r2SCAN+rVV10 predicts that RbNdGeS4 (space group P2_1/m) (remark: 4f levels left out) has a theoretical lowest direct bandgap of 2.68 eV.
hybrid DFT (HSE06) predicts that Ba2Mg12Si7 (space group P-3) has a theoretical lowest direct bandgap of 0.62 eV and a theoretical band gap in the presence of spin-orbit coupling of 0.44 eV.
hybrid DFT (HSE06) predicts that SmPtF7 (space group P2_1/c) (remark: 4f levels left out) has a theoretical lowest direct bandgap of 4.70 eV, a theoretical band gap in the presence of spin-orbit coupling of 4.49 eV and a theoretical min. direct gap (incl. SOC) of 4.49 eV.
hybrid DFT (HSE06) predicts that Li7US6 (space group R3) has a theoretical lowest direct bandgap of 3.00 eV.
hybrid DFT (HSE06) predicts that Mg7Ge2Bi2 (space group Fd-3m) has a theoretical lowest direct bandgap of 0.51 eV, a theoretical band gap in the presence of spin-orbit coupling of 0.00 eV, a volumetric mass density of 4.32 g/cc and a formation energy with respect to competing phases of 81 meV per atom.
r2SCAN+rVV10 gives T2-MgAl2C2 a theoretical lowest direct bandgap of 3.38 eV.
hybrid DFT (HSE06) predicts that orthorhombic Eu2SiO4 has a theoretical lowest direct bandgap of 2.19 eV. Experimentally, Eu2SiO4 (P21/c) has a band gap of 2.5 eV (295 K, optical absorption edge).
hybrid DFT (HSE06) gives Y2Ge2O7 (space group P-1) a theoretical lowest direct bandgap of 5.53 eV and a theoretical band gap in the presence of spin-orbit coupling of 5.40 eV.